Calculated properties

Within r²SCAN+rVV10, rhombohedral Cl1 Sc1 (space group R-3m, No. 166) is found to have an average Bader volume of Sc of 18.8 Å^3 and an average Bader volume of Cl of 27.0 Å^3.

orthorhombic As4 Mg3 Rb2 Si1 (space group C222, No. 21) was studied in r²SCAN + SOC, where its magnitude of the valence-band spin splitting equals 20 meV, its valence-band spin-splitting coefficient α equals 0.13 eV Å and its CB spin splitting equals 1 meV.

monoclinic Ag2 F1 O3 P1 (space group C2/c, No. 15) was studied in r²SCAN + SOC (remark: The undoped crystal's own electrons and holes change the coefficient by 10 μV/K or more up to 10¹⁸ per cm³ at 900 K, and the second set's often at heavier doping and lower temperature too. Those values hang on the gap, and on giving electrons and holes the same relaxation time. r2SCAN usually makes a gap too narrow. HSE06 gives these bands a gap of 2.65 eV; The holes are so heavy that they may hop rather than move in bands, which the calculation assumes), where its n_i at 900 K equals 6.6e+16 per cm³.

orthorhombic S4 Sc2 Zn1 (space group Pnma, No. 62) was studied in HSE06, where its calculated bandgap equals 2.69 eV. When S4 Sc2 Zn1 (Fd-3m) is measured, the band gap is 2.07 eV (powder, diffuse reflectance).

Ga as a dilute alloying solute in monoclinic Ca1 Pd1 Si1 (space group P2₁/c, No. 14) was studied in r2SCAN (remark: it replaces Si; with a chemical potential of -0.62 eV for the replaced atom), where its solution energy relative to the elemental solute equals -0.56 eV.

Within r²SCAN+rVV10 with HSE06 band edges, antisite S on the Sn sublattice in 2H-SnS₂ (space group P-3m1, No. 164) (growth conditions most conducive to defect formation) (remark: further charges may be stable) is found to have a formation energy E_f of the defect with charge +2 for a Fermi level at the top of the valence band of 2.16 eV, a formation energy E_f of the defect with charge +1 for a Fermi level at the top of the valence band of 1.46 eV and a formation energy E_f of the defect with charge 0 for a Fermi level at the top of the valence band of 1.80 eV.

Within r2SCAN, tetragonal Ni5 Sb1 Ti1 (space group P4/mmm, No. 123) is found to have an average Ti Bader charge of 1.46 e, an average Ni Bader charge of -0.32 e and an average Sb Bader charge of 0.16 e.

Within r2SCAN, B-Nb2O5 (space group C2/c) (no spin) is found to have a ρ of 5.22 g/cm³ and a cohesive energy of the solid of 6.76 eV per atom. In the lab, Nb2O5 (B, C2/c) shows a density of 5.29 g/cm³ (X-ray). In the lab, Nb2O5 (phase not stated) shows a cohesive energy of 6.79 eV per atom.

rhombohedral Al1 Ge1 Te1 (space group R-3m, No. 166) was studied in r²SCAN + SOC (remark: The undoped crystal's own electrons and holes change the coefficient by 10 μV/K or more up to 10¹⁸ per cm³ at 900 K, and the second set's often at heavier doping and lower temperature too. Those values hang on the gap, and on giving electrons and holes the same relaxation time. r2SCAN usually makes a gap too narrow. HSE06 gives these bands a gap of 1.19 eV), where its intrinsic conductivity per unit relaxation time (σ/τ) at T = 600 K equals 0.00088 ×10¹⁸ per Ω m s and its intrinsic conductivity per unit relaxation time (σ/τ) at T = 900 K equals 0.027 ×10¹⁸ per Ω m s.

Within r2SCAN, Rb2HoYO4 (space group P-3m1) is found to have a valence-band separation E_v1 − E_v2 of 0.00 eV.

KPbPS4 (space group Pnma) was studied in HSE06, where its electronic part of the relative permittivity (ε_el) equals 4.84, its optical index n equals 2.20, its birefringence magnitude equals 0.330, its below-bandgap Fresnel reflectance equals 0.140 and its α_el equals 23.9 Å³ per formula unit.

Within r2SCAN, the (110) surface of Sc4TiN5 (space group I4/mmm) (ending in Sc4TiN5 over Sc4TiN5) is found to have a vacuum work function of 2.61 eV.

Within r²SCAN+U, monoclinic Cr2 F8 Mo1 Na1 (space group C2/m, No. 12) is found to have an AFM ordering temperature (T_N) of 30 K, a T_MF of 46 K, an asymptotic Curie temperature of 6.0 K, a spin-wave bandwidth of 9.2 meV, a maximum magnon velocity of 1.2 km s⁻¹ and a lowest spin-wave speed c_min of 0.71 km s⁻¹.

monoclinic Ni1 O8 Re2 (space group C2/m, No. 12) was studied in r²SCAN+U+rVV10, where its shear modulus μ equals 20.4 GPa, its Young's modulus equals 46.5 GPa, its Poisson's coefficient ν equals 0.14, its ρ equals 5.94 g/cm³, its B equals 9.2 GPa and its universal anisotropic index equals 8.2.

Within r2SCAN, Y4AuTeS2 (space group P2/m) is found to have a Drude plasma energy ħΩ_p of 2.97 eV, a root-mean-square Fermi velocity of 4.15 ×10⁵ m/s, a product of electrical resistivity ρ and carrier mean free path λ of 24.2 ×10⁻¹⁶ Ω m², a minimum plasma frequency of 2.34 eV, an ω_p,max of 3.25 eV and a product of bulk resistivity and mean free path (ρ_0λ) along the optimal axis of 20.7 ×10⁻¹⁶ Ω m².

Within BEEF-vdW, trigonal Hf1 Se6 Ti2 (space group P-31m, No. 162) is found to have a calculated bandgap of 0.00 eV.

Within r2SCAN, NbNiIr (space group P63/mmc) is found to have a L* value of 78, an a* value of -5, a CIELAB b* (+ yellow, − blue) of -4 and a colour coordinate C* (CIELAB) of 6.

Within r²SCAN+rVV10, rhombohedral Co3 Ni1 S4 (space group R-3m, No. 166) is found to have a maximum local moment m_max of 1.66 μB, a net magnetization of 0.00 T and a magnitude of the spin polarization at the Fermi level of 0.00 %.

Within r2SCAN, orthorhombic Cr3 Ir1 Zr2 (space group Cmcm, No. 63) is found to have a cell volume per atom of 16.3 Å^3/atom.

orthorhombic Al1 Ru2 Sc2 (space group Immm, No. 71) was studied in WC, where its mean density of states in a window of roughly ±0.2 eV centred on E_F equals 0.687 states/eV per atom.

Within r²SCAN+U, monoclinic La1 O4 Sr1 V1 (space group Cc, No. 9) is found to have a cell volume per atom of 13.6 Å^3/atom.

Within HSE06, rhombohedral F3 O3 Tl3 W1 (space group R3, No. 146) is found to have a calculated bandgap of 4.61 eV.

cubic K1 Zn13 (space group Fm-3c, No. 226) was studied in r2SCAN, where its number of electrons in occupied 3p states per K atom equals 6.0, its occupied K 3p band centre relative to E_F equals -14.39 eV, its number of electrons in occupied 3d states per Zn atom equals 10 and its occupied Zn 3d band centre relative to E_F equals -7.74 eV.

Within r²SCAN+rVV10, orthorhombic Mg3 Mn1 Te4 (space group Pmn2₁, No. 31) is found to have a shear modulus μ of 12.3 GPa, a Young's modulus of 33.5 GPa, a Poisson's coefficient ν of 0.36, a ρ of 4.03 g/cm³, a B of 39.6 GPa and a universal anisotropic index of 0.18.

rhombohedral Cr1 Mn3 O24 P6 (space group R3, No. 146) was studied in HSE06, where its calculated bandgap equals 1.04 eV.

CuZnScSe3 (space group Cm) was studied in HISS (remark: doubtful), where its directionally averaged hole effective mass (harmonic mean) equals 0.860 m₀.

triclinic C₁₃H₁₄N₆O₆ (space group P-1, No. 2) was studied in r²SCAN+rVV10, where its average C Bader charge equals 0.86 e, its average H Bader charge equals 0.21 e, its average O Bader charge equals -1.24 e and its average N Bader charge equals -1.11 e.

Li3AsSSe3 (space group Cm) (Cm order with 50% unlike pairs) was studied in HSE06, where its calculated bandgap equals 2.57 eV.

Electrons in the conduction band of monoclinic Ag1 In1 Se3 Zn1 (space group Cm, No. 8) was studied in HSE06 + SOC, where its thermopower S with 1e+18 carriers/cm³ at 600 K equals -307 μV K⁻¹, its thermopower S with 1e+19 carriers/cm³ at 600 K equals -135 μV K⁻¹ and its thermopower S with 1e+20 carriers/cm³ at 600 K equals -43 μV K⁻¹.

Within HSE06, monoclinic Al1 O4 Ta1 (space group C2/m, No. 12) is found to have a calculated bandgap of 5.74 eV.

Mg vacancy in CaMgB14 (space group Imma) was studied in r²SCAN with HSE06 band edges, where its zero-phonon energy for electron capture at a centre of charge 0 equals 0.96 eV, its E_rel (e⁻ capture at q = 0) equals 0.38 eV, its average phonon energy for electron capture in charge state 0 equals 66 meV, its HR factor S, lower limit (e⁻ capture, charge state 0) equals 5.8, its classical barrier for electron capture by multiphonon emission at a center of charge 0 equals 0.22 eV and its emission peak energy for radiative electron capture in charge state 0 equals 0.58 eV.

Within r2SCAN, monoclinic K₄(H₆TeO₆)(P₄O₁₂)·2H₂O (space group C2/c, No. 15) is found to have a number of electrons in occupied 5s states per Te atom of 0.8, a VBM-referenced center of mass of the occupied Te 5s partial DOS of -10.02 eV, a number of electrons in occupied 5p states per Te atom of 1.4, a VBM-referenced center of mass of the occupied Te 5p partial DOS of -5.70 eV, a number of electrons in occupied 2p states per O atom of 5.0 and a VBM-referenced center of mass of the occupied O 2p partial DOS of -2.54 eV.